We ran r²SCAN + SOC on KCeGaS4 (P21/m) and found that its SOC-induced valence-band spin splitting is 0.00 meV, its valence-band spin-splitting strength αv is 0.00 eV Å, its conduction-band spin splitting is 0.00 meV and its CB spin-splitting coefficient α is 0.00 eV Å. When tetragonal LaCr₂C₂ (I4/mmm) is calculated with r2SCAN, the maximum ρλ over the transport axes is 39.2 ×10⁻¹⁶ Ω m². When Ba2AgZnN (P21/m) is calculated with r²SCAN+rVV10, the maximum ρλ over the transport axes is 61.2 ×10⁻¹⁶ Ω m² and the current spin polarisation P is 0.0 %. When tetragonal Cu₃Ag (P4/mmm) is calculated with r2SCAN, the Cu 3d projected DOS at the Fermi level (states/eV per Cu atom) is 0.092 and the Ag 4d projected DOS at the Fermi level (states/eV per Ag atom) is 0.050. When the (41-50) surface of Ga13SbAs7P7 (R3) is calculated with r2SCAN (remark: may be polar), the γ_surf is 0.67 J m⁻². When triclinic C₁₃H₁₃AgN₄O₃S (P1̄) is calculated with r²SCAN+rVV10, the average Bader volume per Ag atom is 20.6 Å³, the average Bader volume per C atom is 9.9 Å³, the average Bader volume per O atom is 17.7 Å³, the average Bader volume per N atom is 13.5 Å³, the average Bader volume per H atom is 6.0 Å³ and the average Bader volume per S atom is 5.0 Å³. When the (001) surface plane of triclinic Fe₇(PO₄)₆ (P1̄) (terminated by O over FeO) is calculated with r²SCAN+U, the scalar surface stress ½ Tr f (positive if tensile) is 1.1 N/m. We ran HSE06 on rhombohedral CsTbS₂ (R3̄m) (remark: 4f levels left out) and found that its computed Eg^dir is 3.59 eV. When CdC2O4 (P21/c) is calculated with r2SCAN, the stiffness coefficient c44 is 23.4 GPa, the stiffness coefficient c55 is 42.9 GPa, the stiffness coefficient c66 is 52.5 GPa, the stiffness coefficient c15 is 31.6 GPa, the stiffness coefficient c25 is 3.8 GPa and the stiffness coefficient c35 is 55.2 GPa. We ran r²SCAN+rVV10 on tetragonal CsGaI₄ (I4̄) and found that its energy above the convex hull is 0.0 meV per atom, its E_coh per atom is 2.64 eV atom⁻¹, its mass density is 4.55 g/cc and its heat of formation with spin-orbit effects included is -1.027 eV atom⁻¹. When P42/mnm MoO2(100) on I-42d CuGaS2(103) is calculated with r²SCAN+rVV10 with HSE06 band edges (remark: this method failed a lab check: a barrier's change between two metals on one substrate), the ΦBn is 1.59 eV and the ΦBp is 0.60 eV. When monoclinic Cs₂SnS₃ (C2/m) is calculated with r²SCAN+rVV10, the bulk modulus K is 17 GPa. We ran r2SCAN on hexagonal Zr₆FeSi₂ (P6̄2m) and found that its Zr 4d projected DOS at the Fermi level (states/eV per Zr atom) is 1.06, its Fe 3d projected DOS at the Fermi level (states/eV per Fe atom) is 0.82 and its Si 3p projected DOS at the Fermi level (states/eV per Si atom) is 0.18. We ran r²SCAN+U on MnAlO2(BO3) (P-1) and found that its enthalpy of formation is -2.56 eV atom⁻¹. Measurements on Zr2Ga3 (Fdd2) find a volume of 17.85 Å³/atom (diffraction). We ran r2SCAN on orthorhombic Zr₂Ga₃ (Fdd2) and found that its atomic volume is 17.9 A^3/atom. We ran r²SCAN+rVV10 on Ca2Y4Sb3N2 (I4/mmm) and found that its enthalpy of formation is -1.45 eV atom⁻¹.